* Ge2 Mn1 Sr1 (P21/m): r2SCAN meta-GGA net magnetization 0.00 μB per atom
* Fe1 O6 Sc2 V1 (R3), (0001)-plane biaxial strain: -2.4%: DFT (PBEsol) (remark: doubtful) net magnetization 0.30 μB per atom
* Rh3 Th7 (P63mc): r²SCAN-L net magnetization 0.00 μB per atom
* Ge1 S1 U1 (I4/mmm): HSE06 hybrid DFT net magnetization 0.66 μB per atom
* Mg4CdZnNiO7 (R3m): r²SCAN+U net magnetization 0.00 μB per atom
* Mg9 N2 Sb2 Si1 (P-3m1): r²SCAN+rVV10 net magnetization 0.00 μB per atom
* Pd1 Zn1 Zr2 (P4/mmm): r2SCAN meta-GGA net magnetization 0.00 μB per atom
* PbSe (lead selenide) (Cmcm): rev-vdW-DF2 net magnetization 0.00 μB per atom
* SrMoO4 (strontium molybdate) (P21/c): r²SCAN+U net magnetization 0.00 μB per atom
* Ba2PuTaO6 (C2/m): r²SCAN+U net magnetization 0.00 μB per atom
* Cr1 Fe1 O8 P2 (P21/m): r²SCAN+U net magnetization 0.00 μB per atom
* Co1 Ge1 Mn1 (Ima2): r2SCAN meta-GGA net magnetization 1.45 μB per atom [experimental value: Co1 Ge1 Mn1 (orthorhombic TiNiSi-type, Pnma): saturation moment per atom = 1.287 μB (literature measurement)]
* Ba4MnPu3O12 (Fmm2): r2SCAN meta-GGA net magnetization 0.00 μB per atom
* Bi1 K2 Nb1 O6 (P23): r2SCAN meta-GGA net magnetization 0.00 μB per atom
* TlCuMn2Cl6 (C2/c): r²SCAN+U+rVV10 net magnetization 0.00 μB per atom
* Co1 Cr1 Se4 (P2/m): r²SCAN+rVV10 net magnetization 0.45 μB per atom
* Eu1 N7 Ra1 Si4 (P63mc): r2SCAN meta-GGA net magnetization 0.46 μB per atom
* Ni1 Np3 O10 (P-1): r2SCAN meta-GGA net magnetization 0.00 μB per atom
* Co1 Ga1 Mo4 Se8 (F-43m): HSE06 hybrid DFT net magnetization 0.14 μB per atom
* Cd1 S3 Zn2 (Cmc21): HSE06 hybrid DFT net magnetization 0.00 μB per atom
* As3 Ba2 La2 (R-3m): optB86b-vdW net magnetization 0.00 μB per atom
* Mn2 S3 V1 (Immm): r²SCAN+rVV10 net magnetization 0.00 μB per atom
* Na2Sr3Pt (Cmmm): r2SCAN meta-GGA net magnetization 0.00 μB per atom
* CmPd3 (Pm-3m), +1.5% axial strain in the [110] direction: r2SCAN meta-GGA net magnetization 0.00 μB per atom